The first ionization potential of rhenium (Re) is 756 kJ/mol.

Osmium (Os)'s first ionization potential is 814 kJ/mol.

The first ionization potential of iridium (Ir) is 865 kJ/mol.

The element platinum (Pt) has a first ionization potential of 864 kJ/mol.

Gold (Au)'s first ionization potential is 890 kJ/mol.

The first ionization potential of mercury (Hg) is 1007 kJ/mol.